Calculated properties

[r²SCAN] orthorhombic Sc3Hf6Ir6PdPt2Bi3Sb6 (Imm2, No. 44): shear modulus = 65 GPa, Young's modulus = 170 GPa
[r²SCAN] C40 TaSi2: shear modulus = 156 GPa, Young's modulus = 371 GPa, Poisson ratio = 0.19, density = 9.11 g/cm³, hydrostatic bulk modulus = 195 GPa, universal anisotropy index = 0.05 [expt.: shear modulus 151 GPa (295 K, resonant ultrasound spectroscopy), Young's modulus 359 GPa (295 K, resonant ultrasound spectroscopy), Poisson's ratio 0.19 (295 K, resonant ultrasound), density 9.08 g/cm³, bulk modulus 192.5 GPa (295 K, resonant ultrasound spectroscopy)]